Calculated properties

tetragonal Mn1 Pd1 Rh1 Sn1 [I$\bar{4}$m2] by r²SCAN => mean Bader effective charge Q$_{B}$ of Mn 0.87 e, mean Bader effective charge Q$_{B}$ of Rh -0.81 e, mean Bader effective charge Q$_{B}$ of Pd -0.65 e, mean Bader effective charge Q$_{B}$ of Sn 0.58 e
tetragonal As2 La2 Mn1 O2 Zn1 [P$\bar{4}$m2], temperature: 300 K by r²SCAN => phonon thermal conductivity (κ$_{ph}$) 7.7 W/(m K), phonon thermal conductivity of the isotopically pure crystal 7.7 W/(m K), κ$_{L}$ at 100 nm grain size 4.9 W/(m K), thermal diffusivity α (lattice only) 3.9 mm²/s, constant-volume volumetric heat capacity ρc_v 1.97 MJ/(m³ K), mode-heat-capacity-weighted average anharmonic linewidth as a percentage of frequency 1.4
Y3CuAu2Cd2In [Amm2] by r²SCAN => Fermi-level DOS including spin-orbit effects 0.58 per eV per atom
orthorhombic Ba1 P10 [Cmc2$_{1}$], temperature: 600 K by r²SCAN => median phonon group velocity (heat-carrying modes, κ$_{max}$ direction) 2.3 km/s, median lifetime of heat-carrying phonons along the direction of highest thermal conductivity 2.0 ps
tetragonal Ca1 Mg4 Zn2 [P4$_{2}$/mnm] by r²SCAN => Zn 3d electron count per atom (filled states) 10, E$_{F}$-referenced center of mass of the occupied Zn 3d partial DOS -7.45 eV
orthorhombic Cu1 Pd1 S3 Sb1 [P2$_{1}$2$_{1}$2$_{1}$] by r²SCAN => first-order pressure coefficient of the electronic gap -24.4 meV/GPa, computed band gap volume deformation potential 1.28 eV, computed derivative of the smallest direct gap with respect to ln V 1.24 eV, bulk modulus of elasticity 52.5 GPa
ScTlGeBr6 [P312] by r²SCAN (remark: doubtful) => effective mass of electrons 3.07 m_e
Ruddlesden–Popper Li$_{2}$SrNb$_{2}$O$_{7}$ [I4/mmm] by r²SCAN => V/N 12 Å³ per atom [lab value: volume = 11.76 Å³/atom (diffraction)]
ScP [P-6m2], +3% uniaxial strain along [11-20] by r²SCAN => lattice constant c 3.329 Å, density 3.161 g cm⁻³, ⟨d$_{NN}$⟩ 2.700 Å, shortest center-to-vertex distance in the P coordination polyhedron 2.700 Å, first-shell P bond distance (max.) 2.726 Å, strain averaged over the two transverse directions -0.694 % [lab value: unstrained ScP (Fm-3m): density = 3.28 g/cm³ (X-ray)]
cubic Fe1 Ru2 Sc1 [Fm$\bar{3}$m] by r²SCAN => shear modulus μ 88 GPa, modulus of elasticity in tension 228 GPa
tetragonal Fe1 Nb2 [I4/mmm], V$_{\mathrm{Fe}}^{0}$ center, 27-atom supercell by GGA-PBEsol => density of states N(E) averaged over approximately E$_{F}$ ± 0.4 eV 0.985 states/eV per atom, near-E$_{F}$ spin polarization 19.07 %, cell spin magnetic moment 4.433 μ_B, maximum local spin moment 1.202 μ_B
rhombohedral lutetia [R$\bar{3}$c], temperature: 300 K by r²SCAN => phonon frequency at which cumulative κ$_{lat}$ reaches 50% of the total 49 cm⁻¹, phonon frequency at which cumulative κ$_{lat}$ reaches 90% of the total 135 cm⁻¹
Ruddlesden-Popper Ba$_{4}$Zr$_{3}$S$_{10}$ [I4/mmm], -3% [110] uniaxial strain by PBE0 => V/N 26 Å³ per atom
LaAu2Ga2 [I4/mmm] by r²SCAN => EFG asymmetry parameter η at the La site 0.00, zz component of the Ga electric-field-gradient tensor in its principal axis system 1.23 ×10²¹ V/m², EFG asymmetry parameter η at the Ga site 0.00
tetragonal Cd1 Hg2 S4 Zn1 [I$\bar{4}$2m] by r²SCAN => optical dielectric constant 7.25, ionic dielectric constant 8.04, index of refraction 2.69, birefringence magnitude 0.030, sub-gap reflectivity R 0.210, electronic polarizability 31.1 Å³ per formula unit
K2Sc2NpS6 [C2/m], 237Np Mössbauer spectrum by r²SCAN+rVV10 => isomer shift at Np nuclei (NpAl$_{2}$ standard) -5 mm/s